{"formula": "Co2VIn", "sg": "#123", "xc": "r2SCAN", "energy above the convex hull [meV per atom]": 24, "crystal binding energy relative to isolated atoms [eV per atom]": 4.19, "density of states at the Fermi energy [per eV per atom]": 0.50, "Sommerfeld constant without mass enhancement [mJ/(mol K²)]": 4.72, "volumetric mass density [g/cm^3]": 8.66}
{"formula": "Sr3Ag2Sb3", "sg": "#63", "xc": "r²SCAN+rVV10", "energy above the convex hull [meV per atom]": 95, "crystal binding energy relative to isolated atoms [eV per atom]": 3.42, "density of states at the Fermi energy [per eV per atom]": 0.28, "Sommerfeld constant without mass enhancement [mJ/(mol K²)]": 5.20, "volumetric mass density [g/cm^3]": 6.04, "E_form (SOC) [eV per atom]": -0.849}
{"formula": "Ca3CuAl3", "sg": "#12", "xc": "r2SCAN", "energy above the convex hull [meV per atom]": 52, "crystal binding energy relative to isolated atoms [eV per atom]": 3.23, "density of states at the Fermi energy [per eV per atom]": 0.64, "Sommerfeld constant without mass enhancement [mJ/(mol K²)]": 10.57, "volumetric mass density [g/cm^3]": 2.55}
{"formula": "LuPu2O4", "sg": "#227", "xc": "r²SCAN+U", "energy above the convex hull [meV per atom]": 204, "density of states at the Fermi energy [per eV per atom]": 0.05, "Sommerfeld constant without mass enhancement [mJ/(mol K²)]": 0.91, "volumetric mass density [g/cm^3]": 10.32}
{"formula": "CaAu5Ga2", "sg": "Immm", "xc": "r2SCAN", "energy above the convex hull [meV per atom]": 54, "crystal binding energy relative to isolated atoms [eV per atom]": 3.50, "density of states at the Fermi energy [per eV per atom]": 0.34, "Sommerfeld constant without mass enhancement [mJ/(mol K²)]": 6.48, "volumetric mass density [g/cm^3]": 12.25, "E_form (SOC) [eV per atom]": -0.398}
{"formula": "CaPd2P2", "sg": "#123", "xc": "r2SCAN", "energy above the convex hull [meV per atom]": 39, "crystal binding energy relative to isolated atoms [eV per atom]": 4.30, "density of states at the Fermi energy [per eV per atom]": 0.32, "Sommerfeld constant without mass enhancement [mJ/(mol K²)]": 3.75, "volumetric mass density [g/cm^3]": 6.20, "experiment": "CaPd2P2 (I4/mmm): Sommerfeld coefficient = 6.2 mJ/(mol K²) (by low-temperature heat capacity, on a single crystal)"}
{"formula": "PtAgZn2", "sg": "#123", "xc": "r2SCAN", "energy above the convex hull [meV per atom]": 51, "crystal binding energy relative to isolated atoms [eV per atom]": 3.21, "density of states at the Fermi energy [per eV per atom]": 0.21, "Sommerfeld constant without mass enhancement [mJ/(mol K²)]": 1.96, "volumetric mass density [g/cm^3]": 12.09, "E_form (SOC) [eV per atom]": -0.318}
{"formula": "Na2PaIrO6", "sg": "#12", "xc": "r2SCAN", "energy above the convex hull [meV per atom]": 56, "crystal binding energy relative to isolated atoms [eV per atom]": 5.48, "density of states at the Fermi energy [per eV per atom]": 0.29, "Sommerfeld constant without mass enhancement [mJ/(mol K²)]": 6.9, "volumetric mass density [g/cm^3]": 7.27, "E_form (SOC) [eV per atom]": -2.246}
{"formula": "CrCoPt2", "sg": "I4/mmm", "xc": "r2SCAN", "energy above the convex hull [meV per atom]": 58, "crystal binding energy relative to isolated atoms [eV per atom]": 5.16, "density of states at the Fermi energy [per eV per atom]": 0.87, "Sommerfeld constant without mass enhancement [mJ/(mol K²)]": 8.20, "volumetric mass density [g/cm^3]": 15.01, "E_form (SOC) [eV per atom]": -0.254}
{"formula": "Ag4SbSe5", "sg": "#87", "xc": "r2SCAN", "energy above the convex hull [meV per atom]": 27, "crystal binding energy relative to isolated atoms [eV per atom]": 2.80, "density of states at the Fermi energy [per eV per atom]": 0.49, "Sommerfeld constant without mass enhancement [mJ/(mol K²)]": 11.4, "volumetric mass density [g/cm^3]": 7.24, "E_form (SOC) [eV per atom]": -0.133}
{"formula": "KAmW4O12", "sg": "#123", "xc": "r²SCAN+U", "energy above the convex hull [meV per atom]": 60, "density of states at the Fermi energy [per eV per atom]": 0.18, "Sommerfeld constant without mass enhancement [mJ/(mol K²)]": 7.7, "volumetric mass density [g/cm^3]": 8.60, "DOS at E_F with SOC [per eV per atom]": 0.34}
{"formula": "SrNiPdIn5", "sg": "Imm2", "xc": "r2SCAN", "energy above the convex hull [meV per atom]": 33, "crystal binding energy relative to isolated atoms [eV per atom]": 3.26, "density of states at the Fermi energy [per eV per atom]": 0.29, "Sommerfeld constant without mass enhancement [mJ/(mol K²)]": 5.52, "volumetric mass density [g/cm^3]": 7.50}
{"formula": "Pd8CuP2", "sg": "#12", "xc": "r2SCAN", "energy above the convex hull [meV per atom]": 26, "crystal binding energy relative to isolated atoms [eV per atom]": 4.33, "density of states at the Fermi energy [per eV per atom]": 0.42, "Sommerfeld constant without mass enhancement [mJ/(mol K²)]": 10.9, "volumetric mass density [g/cm^3]": 10.09}
{"formula": "ZrNb14W", "sg": "#65", "xc": "r2SCAN", "energy above the convex hull [meV per atom]": 41, "crystal binding energy relative to isolated atoms [eV per atom]": 6.45, "density of states at the Fermi energy [per eV per atom]": 1.36, "Sommerfeld constant without mass enhancement [mJ/(mol K²)]": 51.2, "volumetric mass density [g/cm^3]": 9.04, "E_form (SOC) [eV per atom]": 0.030}
{"formula": "Ni4PtAl5", "sg": "P4/mmm", "xc": "r2SCAN", "energy above the convex hull [meV per atom]": 30, "crystal binding energy relative to isolated atoms [eV per atom]": 4.96, "density of states at the Fermi energy [per eV per atom]": 0.39, "Sommerfeld constant without mass enhancement [mJ/(mol K²)]": 9.1, "volumetric mass density [g/cm^3]": 7.64, "E_form (SOC) [eV per atom]": -0.726}
{"formula": "La4PdPt3", "sg": "Pmm2", "xc": "r2SCAN", "energy above the convex hull [meV per atom]": 0.0, "crystal binding energy relative to isolated atoms [eV per atom]": 5.78, "density of states at the Fermi energy [per eV per atom]": 0.73, "Sommerfeld constant without mass enhancement [mJ/(mol K²)]": 13.68, "volumetric mass density [g/cm^3]": 10.21, "E_form (SOC) [eV per atom]": -1.142}